DFT results

LaAu2GaGe in P4/nmm | r2SCAN (remark: metallic, and in good metals electrons carry most of the heat) | bulk over shear modulus: 2.59 | longitudinal sound speed: 3.80 km/s | transverse sound speed: 1.92 km/s | mean sound speed: 2.15 km/s | Debye temperature: 233 K | minimum lattice thermal conductivity: 0.56 W/(m K)
LTT La2NiO4, (001) face, 2 O termination above 2 La, from the bulk band edges | r2SCAN+U | surface ionization energy: 3.55 eV
tetragonal ordered In0.25Ga0.5Al0.25P in #111, biaxially strained by +1% in the (001) plane, cell otherwise fixed | PBEsol (remark: doubtful) | mean electronic relative permittivity: 10.37 | long-wavelength refractive index (mean over directions): 3.220
tetragonal LaSbS in #129, (100) face, half a layer of LaSbS termination above LaSbS | r2SCAN+rVV10 | tensile surface stress averaged over directions: 0.3 N/m
BaSeO4 in Pnma, electrons | r2SCAN with spin–orbit coupling | Seebeck coefficient at 900 K (doping 1e+18 per cm³): -566 μV/K | Seebeck coefficient at 900 K (doping 1e+19 per cm³): -369 μV/K | Seebeck coefficient at 900 K (doping 1e+20 per cm³): -183 μV/K | Seebeck coefficient at 900 K (doping 1e+21 per cm³): -57 μV/K
tetragonal Sr2CuCrO3S in #129 | r2SCAN and HSE06 | static permittivity: 14.9
monoclinic Rb2ZrClI3Br2 in #8, +3% strain applied along the [001] axis | LDA | energy relative to the unstrained cell: 1.942 meV/atom | uniaxial stress, positive in tension: 0.593 GPa
Ti5Ta5Si6 in Amm2 | r2SCAN | absorption of a small sphere in water (400 to 700 nm): 13 μm²/μm³ | absorption of a small sphere in water (700 to 1350 nm): 4.9 μm²/μm³
triclinic C8H8HoNO9 in #2 | r2SCAN+rVV10 | bulk modulus: 32 GPa
C5H5Br5 in P21/c | r2SCAN+rVV10 | energy above hull: 127 meV/atom | cohesive energy: 3.89 eV/atom | density: 3.21 g/cm³
rhombohedral Te in #148, Cu(i), at the chemical potential limit most favorable to the defect | r2SCAN+rVV10 with HSE06 band edges (remark: further charges may be stable) | formation energy with Fermi level at valence band top (charge +1): 0.21 eV | formation energy with Fermi level at valence band top (charge 0): 0.77 eV | formation energy with Fermi level at valence band top (charge -1): 1.21 eV
orthorhombic Ca2ZnBiSb in #59 | r2SCAN+rVV10 | gap slope with pressure: -14.6 meV/GPa | calculated gap slope with log volume: 0.60 eV | calculated least direct gap slope with log volume: -0.04 eV | hydrostatic bulk modulus: 41.2 GPa
monoclinic LuNbS4 in #15 | HSE06 | calculated band gap: 0.86 eV
triclinic C8H16CuN4O2 in #2 | r2SCAN+rVV10 | net moment: 0.00 μB/atom
tetragonal CoRuAg in #107 | r2SCAN (remark: without LO-TO splitting) | top optical phonon: 228 cm-1
tetragonal ordered LaMg0.2Zn0.8 in #123 | r2SCAN | reflectance (450 nm): 63 % | reflectance (550 nm): 62 % | reflectance (633 nm): 60 % | reflectance (650 nm): 59 %
Ca4Cu in Pm-3m | r2SCAN | electrons per atom (filled shells, Cu 3d): 9.9 | band centre from the Fermi level (filled shells, Cu 3d): -3.34 eV
monoclinic ordered Ag2In0.5Ga0.5BS4 in #5 | HSE06 | volume: 19.5 Å³/atom
rutile SnO2, F(O)-In(Sn) pair | HSE06 | binding energy (positive if they attract) (F_O(+1) + In_Sn(0) → F_O–In_Sn(+1)): 0.44 eV | binding energy (positive if they attract) (F_O(+1) + In_Sn(-1) → F_O–In_Sn(0)): 0.72 eV
monoclinic SnTaNbO6 in #8 | r2SCAN | nearest neighbours (Nb–O): 1.78 Å | nearest neighbours (Ta–O): 1.86 Å | nearest neighbours (Sn–O): 2.18 Å
tetragonal Th3Ga2 in #127 | r2SCAN | nearest neighbours (Ga–Ga): 2.62 Å | nearest neighbours (Th–Ga): 3.16 Å
rhombohedral ordered Ba0.8Sr0.2Te in #166 | HSE06 with spin–orbit coupling | undoped Seebeck coefficient (900 K): -343 μV/K
rhombohedral YSc2In2N5 in #166 | r2SCAN | lowest optical phonon at the zone centre (negative if imaginary): 81.37 cm⁻¹ | mean lattice thermal conductivity at 300 K: 9.700 W/(m K) | lattice thermal conductivity across the c axis at 300 K: 11.20 W/(m K) | lattice thermal conductivity along the c axis at 300 K: 6.698 W/(m K) | mean lattice thermal conductivity at 300 K with a single isotope of each element: 9.708 W/(m K)
orthorhombic Ba2SrTe3 in #71 | r2SCAN+rVV10 | energy of formation: -2.08 eV/atom
monoclinic AgIn2NiBiSb in #5, at 8 GPa | r2SCAN | lowest optical phonon at the zone centre (negative if imaginary): 38.76 cm⁻¹
orthorhombic TbCu3Te3 in #58 | HSE06 (remark: 4f levels left out) | calculated least direct gap: 0.91 eV
tetragonal ordered FeSn0.5Si0.5 in #123 | PBEsol | calculated band gap: 0.00 eV
Hf4C3 in C2/c | r2SCAN | volume: 14.3 Å³/atom
tetragonal Rh3Zn2Ga in #123 | r2SCAN | mean Bader charge (Rh): -0.54 e | mean Bader charge (Zn): 0.47 e | mean Bader charge (Ga): 0.69 e
KCa2PuO6 in R3 | r2SCAN | net moment: 0.10 μB/atom
monoclinic Tl5SbSe4 in #12 | r2SCAN+rVV10 | hole mass (along c): 0.13 m_e | hole mass (along b): 0.38 m_e | hole mass (normal to the bc plane): 2.5 m_e
orthorhombic AgGaO2 in #33 | HISS | calculated widest gap near the Fermi level: 2.788 eV | calculated gap between filled and empty levels: 2.788 eV; vs measured: band gap 2.2 eV (powder)